Compound & System & Theory & Volume [Å3/atom] & experimental value \\
\hline
B2 HfRu & +1.5% [111] uniaxial strain & PET-MAD-S 1.6 (machine-learned potential) & 17.1 & unstrained HfRu (Pm-3m): volume 16.90 Å³/atom (diffraction) \\